DFT results

Task: estimate the DFT-r2SCAN result for IrNb in Pmma.
Answer: C44 66.9 GPa, C55 64.8 GPa and C66 87.9 GPa

Q: What does r2SCAN+rVV10 give for PdTa2Te5 in Cmcm?
A: The color coordinate L* is 70, the CIELAB a* is -2, the CIELAB b* (+ yellow, − blue) is 0.00 and the C* value in CIELAB color space is 2.

Q: What does DFT-r2SCAN give for GeLaMg in Pnma?
A: The enthalpy of formation is -0.70 eV per atom.

Q: What does a hydrogen-like model (on r2SCAN's band mass) give for a Br interstitial in skutterudite cobalt triarsenide (remark: a hydrogen-like estimate)?
A: The defect acceptor level above the valence band edge is 0.00 eV and the deepest defect transition level, from the nearer of the VBM and CBM is 0.00 eV.

Q: What does DFT-r2SCAN give for a Cd4Cu4InPd(11-20) slab in R3m?
A: The surface energy γ is 0.98 J/m2.

Task: estimate the DFT-HSE06 result for Li10Au3Zn4GaAl2As10 in C222.
Answer: computed direct band gap 0.99 eV, theoretical density 5.58 g/cm^3 and decomposition energy ΔE_d (compound minus competing phases) 47 meV/atom

Q: What does DFT (LDA) give for CsCl-type CoTi?
A: The effective isotropic shear modulus μ is 37.4 GPa, the E (polycrystalline average) is 106 GPa, the isotropic Poisson's ratio is 0.417, the elastic tensor component C11 is 237 GPa, the elastic tensor component C12 is 200 GPa and the elastic tensor component C13 is 200 GPa.
Experimentally, it has a shear modulus of 54 GPa, a Young's modulus of 143 GPa, a C11 of 203 GPa (rectangular parallelepiped resonance) and a C12 of 129 GPa (rectangular parallelepiped resonance).

Task: estimate the rev-vdW-DF2 result for thorium(IV) nitride in R-3m.
Answer: enthalpy of formation -1.76 eV per atom
In the lab, it shows a formation enthalpy of -310 kcal/mol (298 K).

Task: estimate the rVV10 result for W3MoS3Se5 in P3m1.
Answer: average volume per atom 20.3 A^3/atom

Q: What does r2SCAN+rVV10 give for Fm-3m TiN(100) on I-4 ZnAl2Te4(100) (remark: this method failed a lab check: work of separation)?
A: The ideal work of separation is 0.436 J/m2.

Q: What does r2SCAN+SOC give for Au2NiPd5 in Pbam?
A: The spin part of the magnetisation is 0.19 T.

Q: What does DFT-r2SCAN give for Ca3Ga2N4 in C2/m?
A: The square root of the per-axis mean-square displacement (MSD) of Ca at 298 K is 0.075 Å, the square root of the per-axis mean-square displacement (MSD) of Ga at 298 K is 0.068 Å and the square root of the per-axis mean-square displacement (MSD) of N at 298 K is 0.074 Å.

Q: What does DFT-PBEsol give for an O3-LiMoO2(10-10) slab (8.0 Å film)?
A: The vacuum work function is 3.85 eV.

Task: estimate the rev-vdW-DF2 result for AuCl3 in P21/c (+2.25% biaxial strain in the (001) plane).
Answer: average volume per atom 26.4 A^3/atom
As measured, unstrained AuCl3 (P21/c) has a volume of 26.81 Å³/atom (diffraction).

Q: What does DFT-r2SCAN give for LiGa2NbO6 in C2/c?
A: The electric field gradient V_zz at Li is 0.048 ×10²¹ V/m², the Li-site field-gradient asymmetry parameter is 0.39, the absolute value of the nuclear quadrupole coupling constant of lithium is 0.046 MHz, the highest-frequency Li NQR line is 0.024 MHz, the electric field gradient V_zz at Ga is -3.06 ×10²¹ V/m² and the Ga-site field-gradient asymmetry parameter is 0.16.

Q: What does r2SCAN+U+rVV10 give for FeO6Se2Tl2 in C2/m?
A: The size of the spin moment per iron atom with spin-orbit interaction included is 3.52 Bohr magnetons.